First-principles data

r²SCAN with hybrid band edges run on amorphous Hf0.8Al0.2O1.38N0.35/single-layer WSe2 interface (remark: a learned potential made the glass; this method failed its lab check) finished: electron injection barrier = 1.366 eV, hole injection barrier = 1.744 eV
r2SCAN meta-GGA run on CaLaIr4Si4 [No. 123] finished: Vzz at the Ca nucleus = -1.73 ×10²¹ V/m², ηQ(Ca) = 0.00, magnitude of the Ca quadrupole coupling constant = 1.70 MHz, position of the highest-frequency peak in the calcium NQR spectrum = 0.365 MHz, Vzz at the La nucleus = -9.52 ×10²¹ V/m², ηQ(La) = 0.00
r2SCAN meta-GGA run on CsBrO3 [R3m] finished: 5p-projected electron count per Cs site in the occupied bands = 6.0, DOS-weighted average of E − E_VBM over occupied Cs 5p states = -5.63 eV, 4p-projected electron count per Br site in the occupied bands = 2.5, DOS-weighted average of E − E_VBM over occupied Br 4p states = -5.65 eV, 2p-projected electron count per O site in the occupied bands = 4.8, DOS-weighted average of E − E_VBM over occupied O 2p states = -1.84 eV
r²SCAN+rVV10 run on copper selenite [No. 12] finished: total magnetic moment per atom = 0.0 μB per atom; vs expt.: CuSeO3 (Pnma): saturation moment per atom 0.16 μB (powder, SQUID magnetometry in 1 T)
r²SCAN+rVV10 shifted to the HSE06 gap run on Rb2BrCl [No. 166] finished: static index of refraction (electronic only) = 1.58, electronic contribution to the dielectric constant = 2.48, index of refraction at 589 nm = 1.60, long-wavelength refractive-index anisotropy = 0.001, birefringence at 589 nm = 0.001, Abbe number = 43
r²SCAN+rVV10 with HSE06 band edges run on Sr2ZnP2 [No. 36], Zn antisite on the P site (Zn_P), 4a position with (x, y, z) = (0, 0.17, 0.72) (remark: further charges may be stable) finished: (+3/+1) thermodynamic transition level above the valence band edge = 0.26 eV, (+3/+1) thermodynamic transition level below the conduction band edge = 1.29 eV, (+1/0) thermodynamic transition level above the valence band edge = 0.63 eV, (+1/0) thermodynamic transition level below the conduction band edge = 0.91 eV, (0/-1) thermodynamic transition level above the valence band edge = 0.95 eV, (0/-1) thermodynamic transition level below the conduction band edge = 0.60 eV
r2SCAN meta-GGA run on MgB2C2 [Cmce], at 600 K finished: κL ∥ a (within one 100 nm grain) = 22 W/(m K), grain-interior phonon thermal conductivity parallel to b at 100 nm grain size = 22 W/(m K), intragrain lattice thermal conductivity along c for a grain size of 100 nm = 4.1 W/(m K)
r²SCAN+SOC run on Ca2ZnF6 [No. 14], CB electrons finished: thermoelectric power at 900 K and a carrier density of 1e+18 cm⁻³ = -567 μV/K, thermoelectric power at 900 K and a carrier density of 1e+19 cm⁻³ = -370 μV/K, thermoelectric power at 900 K and a carrier density of 1e+20 cm⁻³ = -183 μV/K
r²SCAN+rVV10 run on RbGd2CuSe4 [Cmcm], at 600 K finished: ω at 50% κph accumulation (100 nm grains) = 41 cm^-1, ω at 90% κph accumulation (100 nm grains) = 90 cm^-1
r²SCAN+rVV10 run on SrSn2Te4 [No. 63] finished: ΔEf = -0.7 eV per atom
r²SCAN+rVV10 with HSE06 band edges run on 1T-tin disulfide, vacancy on the S sublattice (V_S) (remark: further charges may be stable) finished: (+2/0) thermodynamic transition level above the valence band edge = 1.53 eV, (+2/0) thermodynamic transition level below the conduction band edge = 0.79 eV
vdW-DF3-opt1 run on wurtzite mercury selenide finished: ΔEf = -0.1 eV per atom; vs expt.: HgSe (α, F-43m): formation enthalpy -58 kJ/mol (298 K, average of high-temperature measurements, third law vapour pressure)
r2SCAN meta-GGA run on La2Ir2Ge [No. 15] finished: CIELAB lightness = 74, CIELAB red-green coordinate a* = 2, CIELAB b* (+ yellow, − blue) = 1, C* (CIELAB color) = 2
r²SCAN+rVV10 run on ScGaTe2 [No. 166] finished: bulk modulus = 38 GPa
r²SCAN+rVV10 run on single-layer SnO/Zn (10-10) finished: vacuum level shift on adding the 2D layer = -0.394 eV
r2SCAN meta-GGA run on Cr4Si3 [P-31m] finished: total magnetic moment per atom = 0.0 μB per atom